1. Ti$_3$Zn$_3$N (No. 227), Zn 2p core level, reference: zinc, in space group 194: r²SCAN XPS binding energy referenced to E$_F$ 1021.39 eV, BE shift -0.41 eV, initial-state core-level shift -0.14 eV, core-hole screening contribution to the binding energy shift -0.26 eV
2. NaPmMgBr$_6$ (No. 163): r2SCAN+rVV10 volume 30.5 Å^3/atom
3. Cu3BS4 (I-42m): LDA volume 15.0 Å^3/atom
4. MnHfN$_2$ (No. 141): r²SCAN Mn-site μ$_{spin}$ magnitude (incl. SOC) 3.86 μ_B, total spin magnetization with SOC 4.44 μB per formula unit
5. layered LiNbO$_2$, -2% uniaxial strain along [11-20]: r2SCAN+D3(BJ)-ATM volume 9.3 Å^3/atom; vs experimental value: unstrained LiNbO2 (P63/mmc): volume 9.66 Å³/atom (diffraction)
6. Cu3Au4In (I4/mmm): r²SCAN shear elastic modulus 21 GPa, tensile modulus 61 GPa
7. C$_9$H$_{10}$EuNO$_{12}$ (No. 2): r2SCAN+rVV10 mean Bader atomic volume of nitrogen 12.8 Å^3, mean Bader atomic volume of hydrogen 2.2 Å^3, mean Bader atomic volume of europium 14.6 Å^3, mean Bader atomic volume of carbon 7.1 Å^3, mean Bader atomic volume of oxygen 16.6 Å^3
8. TiSiO$_4$ (No. 82): rigid-ion Morse (force field) lowest ω$_{opt}$(Γ) (< 0 if imaginary) 80.65 1/cm